K2TeSe4 (space group C2/m, monoclinic) by DFT-HSE06 → calculated band gap 1.5 eV
SrHf(PO4)2 (space group P-3) by DFT-HSE06 → calculated band gap 6.4 eV
Hg3Tl2S4 (space group C2/c, monoclinic) by HSEsol → calculated band gap 2.2 eV; vs measured: optical gap 2.05 eV (at an unstated temperature)
Cd4ZnSe5 (space group I-4, tetragonal) by DFT (LDA) (remark: doubtful: the result may owe much to the strain of another method's geometry) → calculated band gap 0.4 eV